Simulation summary

We ran r²SCAN on the Sc-Pd-In compound ScPd2In7 [I4/mmm] and found that its elastic constant C11 is 127 GPa, its elastic constant C12 is 41.9 GPa, its elastic constant C13 is 61.5 GPa, its elastic constant C33 is 123 GPa, its elastic constant C44 is 33.0 GPa and its elastic constant C66 is 30.7 GPa.
We ran r²SCAN on SnRuSe [P21/c] and found that its elastic constant C44 is 29.6 GPa, its elastic constant C55 is 28.3 GPa, its elastic constant C66 is 54.5 GPa, its elastic constant C15 is 13.6 GPa, its elastic constant C25 is -11.1 GPa and its elastic constant C35 is -20.3 GPa.
We ran r²SCAN on Sr2PtSnO6 [P21/c] and found that its elastic constant C46 is -5.0 GPa.
We ran r²SCAN on calcium tungstate (CaWO4) [I4_1/a] and found that its elastic constant C11 is 152 GPa, its elastic constant C12 is 66.2 GPa, its elastic constant C13 is 48.3 GPa, its elastic constant C33 is 135 GPa, its elastic constant C44 is 33.9 GPa and its elastic constant C66 is 42.0 GPa. As measured, it has a C11 of 150.6 GPa (4.2 K, ultrasound velocities), a C12 of 55.4 GPa (single crystal, 293 K), a C13 of 39.2 GPa (tetragonal, single crystal, 298 K), a C33 of 132.4 GPa (1.5 K, ultrasound velocities), a C44 of 35.2 GPa (1.5 K, ultrasound velocities) and a C66 of 40.7 GPa (scheelite, single crystal, 298 K).
When BaSb2B2O7 [R32] is calculated with r²SCAN, the elastic constant C11 is 184 GPa, the elastic constant C12 is 70.4 GPa, the elastic constant C13 is 47.5 GPa, the elastic constant C33 is 94.5 GPa, the elastic constant C44 is 22.4 GPa and the elastic constant C14 is 6.1 GPa.
When the Ca-Rh-Ga compound Ca3Rh4Ga4 [I-43m] is calculated with r²SCAN, the elastic constant C11 is 154 GPa, the elastic constant C12 is 75.3 GPa and the elastic constant C44 is 35.3 GPa.
When Ba2Sr2La2Cu6O13 [Fmm2] is calculated with r²SCAN, the elastic constant C44 is 38.3 GPa, the elastic constant C55 is 26.4 GPa and the elastic constant C66 is 71.5 GPa.
When the lithium calcium uranium fluoride LiCaUF8 [I-4] is calculated with r2SCAN+U, the elastic constant C11 is 73.4 GPa, the elastic constant C12 is 31.1 GPa, the elastic constant C13 is 32.2 GPa, the elastic constant C33 is 93.9 GPa, the elastic constant C44 is 17.5 GPa and the elastic constant C66 is 6.3 GPa.
When the niobium chromium carbide Nb2Cr2C3 [C2/m] is calculated with r²SCAN, the elastic constant C44 is 151 GPa, the elastic constant C55 is 119 GPa, the elastic constant C66 is 203 GPa, the elastic constant C15 is -1.9 GPa, the elastic constant C25 is -32.2 GPa and the elastic constant C35 is 3.1 GPa.
We ran r²SCAN on the Y-In compound Y3In4 [R-3] and found that its elastic constant C11 is 99.7 GPa, its elastic constant C12 is 47.1 GPa, its elastic constant C13 is 31.7 GPa, its elastic constant C33 is 127 GPa, its elastic constant C44 is 11.9 GPa and its elastic constant C14 is -2.3 GPa.
When LaGeS3 [P21/c] is calculated with r²SCAN, the elastic constant C44 is 30.2 GPa, the elastic constant C55 is 25.6 GPa, the elastic constant C66 is 27.9 GPa, the elastic constant C15 is -0.4 GPa, the elastic constant C25 is -0.8 GPa and the elastic constant C35 is 4.3 GPa.
We ran r²SCAN on Sr2Ga2SiO7 [P2_1] and found that its elastic constant C11 is 150 GPa, its elastic constant C12 is 59.3 GPa, its elastic constant C13 is 58.8 GPa, its elastic constant C22 is 179 GPa, its elastic constant C23 is 78.0 GPa and its elastic constant C33 is 176 GPa.
We ran r²SCAN on SrAg2GeSeS3 [P1] and found that its elastic constant C11 is 69.0 GPa, its elastic constant C12 is 32.4 GPa, its elastic constant C13 is 38.8 GPa, its elastic constant C22 is 62.3 GPa, its elastic constant C23 is 37.1 GPa and its elastic constant C33 is 78.4 GPa.
We ran r²SCAN on Sc3AuGa3 [Imm2] and found that its elastic constant C11 is 99.1 GPa, its elastic constant C12 is 68.3 GPa, its elastic constant C13 is 59.9 GPa, its elastic constant C22 is 174 GPa, its elastic constant C23 is 60.7 GPa and its elastic constant C33 is 200 GPa.
We ran r2SCAN+rVV10 on La4Bi2AsN2 [C2/m] and found that its elastic constant C46 is -2.3 GPa.
We ran r2SCAN+rVV10 on BaPt2Sb [R-3m] and found that its elastic constant C11 is 150 GPa, its elastic constant C12 is 81.3 GPa, its elastic constant C13 is 42.9 GPa, its elastic constant C33 is 100 GPa, its elastic constant C44 is 19.0 GPa and its elastic constant C14 is -3.1 GPa.
When Sr6YCr(BO3)6 [R-3] is calculated with r2SCAN+U, the elastic constant C11 is 142 GPa, the elastic constant C12 is 49.5 GPa, the elastic constant C13 is 61.3 GPa, the elastic constant C33 is 203 GPa, the elastic constant C44 is 49.4 GPa and the elastic constant C14 is -0.6 GPa.
When the iron chromium titanium oxide FeCr2TiO6 [P1] is calculated with r2SCAN+U, the elastic constant C11 is 342 GPa, the elastic constant C12 is 164 GPa, the elastic constant C13 is 155 GPa, the elastic constant C22 is 342 GPa, the elastic constant C23 is 149 GPa and the elastic constant C33 is 303 GPa.
When SrAu2GeSe2S2 [C2] is calculated with r2SCAN+rVV10, the elastic constant C11 is 58.1 GPa, the elastic constant C12 is 22.7 GPa, the elastic constant C13 is 30.6 GPa, the elastic constant C22 is 52.7 GPa, the elastic constant C23 is 18.3 GPa and the elastic constant C33 is 62.4 GPa.
We ran r2SCAN+rVV10 on bis(thiourea) cadmium thiocyanate (Cd(CH4N2S)2(SCN)2) [P-1] and found that its elastic constant C11 is 28.1 GPa, its elastic constant C12 is 17.7 GPa, its elastic constant C13 is 17.3 GPa, its elastic constant C22 is 27.9 GPa, its elastic constant C23 is 18.5 GPa and its elastic constant C33 is 45.7 GPa.
When C6H5O3PSn [Cc] is calculated with r2SCAN+rVV10, the elastic constant C11 is 39.6 GPa, the elastic constant C12 is 12.3 GPa, the elastic constant C13 is 15.3 GPa, the elastic constant C22 is 11.3 GPa, the elastic constant C23 is 8.1 GPa and the elastic constant C33 is 26.2 GPa.
When the ytterbium cobalt germanide YbCo2Ge2 [I4/mmm] is calculated with r²SCAN, the elastic constant C11 is 188 GPa, the elastic constant C12 is 44.0 GPa, the elastic constant C13 is 62.0 GPa, the elastic constant C33 is 187 GPa, the elastic constant C44 is 79.0 GPa and the elastic constant C66 is 88.7 GPa.
When the V-Fe-Pt compound VFe2Pt2 [C2/m] is calculated with r²SCAN, the elastic constant C11 is 300 GPa, the elastic constant C12 is 159 GPa, the elastic constant C13 is 128 GPa, the elastic constant C22 is 245 GPa, the elastic constant C23 is 169 GPa and the elastic constant C33 is 291 GPa.
We ran r²SCAN on Y2Ge2O7 [P43212] and found that its elastic constant C11 is 264 GPa, its elastic constant C12 is 92.9 GPa, its elastic constant C13 is 84.0 GPa, its elastic constant C33 is 280 GPa, its elastic constant C44 is 42.4 GPa and its elastic constant C66 is 55.4 GPa.
When the hafnium titanium oxide HfTi3O8 [P-1] is calculated with r²SCAN, the elastic constant C24 is 54.1 GPa, the elastic constant C25 is 20.8 GPa, the elastic constant C26 is -32.7 GPa, the elastic constant C34 is 12.0 GPa, the elastic constant C35 is -16.1 GPa and the elastic constant C36 is 19.0 GPa.
We ran r²SCAN on the hafnium manganese silicide HfMn6Si6 [P6/mmm] and found that its elastic constant C11 is 362 GPa, its elastic constant C12 is 86.0 GPa, its elastic constant C13 is 68.5 GPa, its elastic constant C33 is 426 GPa and its elastic constant C44 is 114 GPa.
We ran r²SCAN on LaIr2Ge [I41/amd] and found that its elastic constant C11 is 240 GPa, its elastic constant C12 is 97.3 GPa, its elastic constant C13 is 127 GPa, its elastic constant C33 is 259 GPa, its elastic constant C44 is 51.3 GPa and its elastic constant C66 is 75.0 GPa.
When the manganese platinum oxide MnPtO4 [P2_1/c] is calculated with r2SCAN+U, the elastic constant C46 is -43.6 GPa.
When the Mg-Pd-Pt compound Mg2Pd2Pt3 [C2/m] is calculated with r²SCAN, the elastic constant C44 is 81.3 GPa, the elastic constant C55 is 47.8 GPa, the elastic constant C66 is 81.9 GPa, the elastic constant C15 is -28.1 GPa, the elastic constant C25 is 3.4 GPa and the elastic constant C35 is 22.0 GPa.
We ran r²SCAN on LaPt2GeSb [P2_1/m] and found that its elastic constant C11 is 181 GPa, its elastic constant C12 is 84.1 GPa, its elastic constant C13 is 107 GPa, its elastic constant C22 is 192 GPa, its elastic constant C23 is 97.7 GPa and its elastic constant C33 is 188 GPa.
When C14H12O5 [P-1] is calculated with r2SCAN+rVV10, the elastic constant C44 is 12.0 GPa, the elastic constant C55 is 6.3 GPa, the elastic constant C66 is 13.1 GPa, the elastic constant C14 is -3.5 GPa, the elastic constant C15 is -0.5 GPa and the elastic constant C16 is 3.8 GPa.
We ran r²SCAN on the Ba-Cu-In compound BaCuIn3 [I4mm] and found that its elastic constant C11 is 89.8 GPa, its elastic constant C12 is 16.4 GPa, its elastic constant C13 is 39.5 GPa, its elastic constant C33 is 74.7 GPa, its elastic constant C44 is 34.5 GPa and its elastic constant C66 is 27.2 GPa.